Computed values

| Formula | Space group | Case | Method | Volume [Å³ per atom] | experimental value |
|---|---|---|---|---|---|
| ilmenite NiTiO3 | R-3 | -1% uniaxial strain along [0001] | HSE | 10.0 | unstrained NiTiO3 (R-3): volume = 10.08 Å³/atom (diffraction) |